Calculated properties

According to DFT-r2SCAN, sodium indate (R-3m) has a net spin moment of 0.00 Bohr magnetons per atom.

According to DFT-PBEsol, Li2AgAl (F-43m) has a density of 4.115 g/cm^3, an average nearest-neighbor distance of 2.691 angstrom, a cell parameter a of 6.215 angstrom and an Al-site bond length averaged over the 8 nearest neighbours of 2.691 angstrom. When it is measured, a = 6.35 Å.

According to DFT-r2SCAN, EuSi(PO4)2 (R-3) (remark: the magnetic order is undecided) has a net spin moment of 0.58 Bohr magnetons per atom.

According to r2SCAN+rVV10, Rb2CaSnPo4 (I-42m) has a bulk modulus B0 of 17 GPa.

At the HSE06@PBE level, a chlorine substitutional on sulfur (Cl(S)) (site 2 of 3) in wurtz-stannite Li2CdSnS4 (1-in-16 replacement) shows a theoretical largest eigenvalue gap in the neighborhood of the Fermi level of 1.405 eV, a theoretical energy gap between occupied and unoccupied states of 0.897 eV, a net spin magnetic moment per cell of 1 μB and a highest spin magnetic moment among all atomic sites of 0.188 μB. When undoped Li2CdSnS4 (orthorhombic, Pmn21) is measured, the band gap is 3.26 eV.

At the DFT-PBE level, LaZnSn (P63/mmc) shows a density of 6.72 g/cm^3, a signed distance to the hull of all other phases (positive above) of 47 meV/atom, a cohesion energy of 3.46 eV/atom and a N(EF) of 0.83 per eV per atom.

At the DFT-PBEsol level, TaNbC2 (R-3m) shows a D(E) averaged from about 0.2 eV below to about 0.2 eV above EF of 0.339 states/eV per atom and a Fermi-surface average of vF of 7.490 10⁵ m/s.

According to DFT-PBEsol, calcium digermanide (R-3m) (constrained to the CaSi2 lattice) has an average nearest-neighbor distance of 2.649 angstrom and a Ge-site bond length averaged over the 3 nearest neighbours of 2.470 angstrom.

According to DFT-PBEsol, Ru2AlSi (P4/mmm) (1/1 superlattice) has a VRH shear modulus G of 129.5 GPa, a Hill Young's modulus EH of 331.1 GPa, an isotropically averaged Drude plasma energy of 6.552 eV, a bare in-plane plasma frequency ωp,ab of 6.692 eV, a ħω_p,c of 6.264 eV and a direction-averaged resistivity scaling figure of merit (ρ0λ) of 9.168 10⁻¹⁶ Ω m².

According to DFT-r2SCAN, Hg3As2O6 (P-31m) has a theoretical minimum vertical gap between the valence and conduction bands of 1.80 eV.

According to DFT-PBE, Y2MoRuB4 (Pmn21) has an enthalpy of formation of -0.53 eV/atom.

According to DFT-r2SCAN, SrTa2O6 (Pnma) has an optical dielectric constant of 4.47, a lowest optical phonon frequency at Γ of 44 cm⁻¹ and a wavenumber of the highest vibrational mode at the Brillouin zone center with TO–LO splitting of 911 cm⁻¹.

At the DFT-PBE level, NaGd2CrS5 (Cmcm) shows a net spin moment of 1.22 Bohr magnetons per atom.

According to r2SCAN with independent particles and HSE06's gap, at long wavelengths, CsNa2BP2 (I4/mmm) (gap: HSE06, wavelength: 589, thickness: 500) has an index of refraction n(λ → ∞) at the independent-particle level of 2.21 and an independent-particle birefringence Δn in the long-wavelength limit of 0.650.

At the r2SCAN+rVV10 level, NaTlTe2 (P-6m2) shows an ω_max(Γ) without LO-TO splitting of 155 cm⁻¹, a minimum optical vibrational frequency of 39 cm⁻¹ and a Na vibrational wavenumber (in phase with its own images) of 138 cm⁻¹.

According to rev-vdW-DF2, barium hexafluorophosphate (P-1) has a mean atomic volume of 13.7 Å³ per atom.

At the DFT code (PBEsol) level, InP: InP with 3 P removed, in charge state +1, structure 6d76cd shows a relative energy (starting structure = 0) of -0.32 eV.

At the DFT-HSE06 level, CdTaSbO6 (P312) shows a net spin moment of 0.00 Bohr magnetons per atom.

At the r2SCAN+U level, spinel monocalcium ferrite shows a theoretical minimum vertical gap between the valence and conduction bands of 2.45 eV. In experiments on CaFe2O4 (Pnma), the band gap is 1.9 eV (p-type).

At the DFT-r2SCAN level, Li2BeF4 (I-42m) shows an εs of 3.9.

At the DFT-r2SCAN level, CaZnGa (P-6m2) shows a density of 4.59 g/cm^3, a cohesion energy of 2.60 eV/atom and a N(EF) of 0.38 per eV per atom.

According to PET-OMAD-S (machine-learned potential), Ta2S5 (I4/mmm) has a lowest Γ-point phonon frequency excluding acoustic modes (imaginary reported as negative) of -66.62 cm⁻¹.

According to DFT-r2SCAN, EuTaWB6 (Imm2) has a modulus of rigidity (G) of 160 GPa and an E of 388 GPa.

According to DFT-r2SCAN, Ag3VO4 (I-42d) has a net spin moment of 0.00 Bohr magnetons per atom.

According to DFT-r2SCAN, ScRuZn (Cmcm) has a largest local moment of 0.29 μB, a saturation magnetic polarisation Js of 0.06 T, an absolute DOS spin polarization at EF of 12 % and an energy by which FM order is favored over the best competing order of 1 meV per magnetic atom.

According to VASP (PBEsol with hybrid band edges), a crystal of ZnTe grown at anion share 0.65 and a temperature of 920 °C, with arsenic doping of 10^17.4 per cm³ has a log10 of the hole concentration in cm⁻³ of 17.48, a log10 of the number of compensating elementary charges per cm³ of 13.76 and a supersaturation of the dopant of -0.608 eV.

According to PET-OMAD-S (machine-learned potential), GaBP2 (R3m) has a bulk modulus B0 of 109 GPa.

At the DFT-PBE level, an aluminum substitutional on gallium (Al(Ga)) (site 1 of 2) in In2GaN3 (P3m1) (1-in-6 replacement) (remark: doubtful) shows a substitutional energy of -1.63 eV.

According to DFT-r2SCAN, La2TbS4 (I-42d) (remark: 4f moments left out) has a net spin moment of 0.00 Bohr magnetons per atom.

According to DFT-PBEsol, Sr6CaH12Br2 (P-6) has an enthalpy of formation of -0.84 eV/atom.

According to DFT-PBEsol, BeNi (Pm-3m) has a bulk modulus B0 of 197 GPa.

According to HSEsol, a (001) slab of rock-salt stannous telluride (Fm-3m) (slab thickness = 12.8 Å) (remark: doubtful: the step to a band edge, which was taken from another method's bands, may not hold here) has a theoretical smallest direct gap of 0.864 eV. Experimentally, bulk SnTe (rock-salt, Fm-3m) has a band gap of 0.3 eV (0 K, direct).